DFT results

| formula | symmetry | system | method | remark | result | lab value |
|---|---|---|---|---|---|---|
| γ-titanium aluminide | P4/mmm | - | DFT-LDA | - | volume per atom 15.3 Å3/atom | - |
| LiNbS2 | R3m | - | evGW0 from PBE | - | minimum direct band gap (evGW0) 1.97 eV | - |
| YCd | Pm-3m | - | GGA-PBEsol | - | elastic stiffness constant C44 46.32 GPa; ν_VRH 0.303; longitudinal sound velocity v_l (polycrystalline) 3.934 km/s; S-wave velocity of the polycrystalline material 2.092 km/s; θ_D from elastic constants 237.6 K | - |
| CuZn2AlTe4 | Pnma | Sb on Te's site | r²SCAN+rVV10 | - | acceptor-related photoluminescence bandwidth (room temperature) 0.21 eV | - |
| YAuGe | P63mc | - | GGA-PBE | - | lattice parameter a 4.475 angstrom; c 7.342 angstrom; crystallographic density D_x 9.351 g/cc; mean nearest-neighbour (NN) spacing 2.767 angstrom; smallest interatomic separation 2.653 angstrom | a = 4.406, c = 7.301 Å (single crystal, 295 K, single-crystal X-ray diffraction) |
| brucite MgH2O2 | P-3m1 | -0.5% uniaxial strain along [11-20] | PET-OMat-S+D3(BJ) (machine-learned potential) | - | strain energy 0.109 meV/atom; uniaxial stress (tension positive) -0.832 GPa | - |
| AgFeCl6 | P2/m | - | r²SCAN+rVV10 | - | volume per atom 23.6 Å3/atom | - |
| Ca2MgGe2O7 | P-421m | - | r²SCANh | - | ΔE_f -2.58 eV atom⁻¹ | - |
| cubic vacancy-ordered double perovskite rubidium hexaiodostannate | - | compare: elements | RPBE | - | DFT-RPBE band gap energy E_g 0.53 eV | - |
| LiAlSiO4 | I-4 | - | HSE | - | theoretical bandgap energy 7.20 eV | - |
| Cr3O4(OH)2 | C2/m | double counting: following, kelvin: 600 | PBEsol+DMFT at 600 K, paramagnetic | - | DMFT bandgap E_g in the PM phase 0.0 eV; maximum persistent local magnetic moment along one axis in the paramagnetic state (DMFT) 2.9 Bohr magnetons; largest instantaneous local magnetic moment along one axis from DMFT 3.03 Bohr magnetons | - |
| CsCoSn2S6 | P-31m | - | GGA-PBE | - | volume per atom 30.1 Å3/atom | - |
| CaMgSi | P-6m2 | (11-20) surface, 11.4 Å film | vdW-DF-C09 | doubtful: it includes the strain energy of another functional's geometry | surface energy σ 1.12 J/m2 | - |
| Rb6HgS4 | P63mc | - | r²SCAN+rVV10 | - | volume per atom 33.2 Å3/atom | - |
| B1 calcium telluride | - | (001) in-plane biaxial strain of +2% | PET-OMat-S (machine-learned potential) | - | volume per atom 33.8 Å3/atom | unstrained CaTe (Fm-3m): volume = 31.93 Å³/atom (diffraction) |
| silver bismuth sulfide (AgBiS2) | R-3m | - | r²SCAN+D4 | - | net spin moment 0.00 μB per atom | - |
| Y2RhH2 | I4/mmm | - | r²SCAN | - | crystallographic density D_x 6.26 g/cc; E_hull (compound itself excluded from the hull) 46 meV/atom; cohesive energy per atom 4.45 eV atom⁻¹; D(E_F) 0.33 per eV per atom | - |
| defect chalcopyrite HgGa2S4 | I-4 | - | r²SCAN+D3(BJ) | - | volume per atom 22.6 Å3/atom | volume = 22.21 Å³/atom (diffraction) |
| rock-salt magnesium sulfide | Fm-3m | - | PBE+D3(BJ) | - | theoretical direct gap E_g,dir 3.954 eV | - |
| Sr3NiO4F | I4/mcm | - | PBE+U | - | volume per atom 14.8 Å3/atom | - |
| KAgH2 | I4/mcm | - | r²SCAN+rVV10 | - | net spin moment 0.00 μB per atom | - |
| zinc-blende cadmium sulfide | - | at 4 GPa | r²SCAN | - | electron effective mass m* 0.16 m0 | CdS (wurtzite, P63mc) at ambient pressure: electron mass = 0.208 m_e |
| TlPaOCl4 | C2/m | - | a fit to the RPA's screening (on r²SCAN's bands) | - | inverse screening length 1.26 Å⁻¹ | - |
| CuGaI4 | I-4 | - | r²SCAN, of the electrons alone, at long wavelengths | - | birefringence 0.105; n 2.206 | - |